Computed values

crystal	symmetry	case	method	cell volume per atom [Å³ per atom]	measured
antifluorite Na$_2$Se	#225	-3% uniaxial strain along [001]	rSCAN	25.6	unstrained Na2Se (Fm-3m): volume 26.31 Å³/atom (diffraction)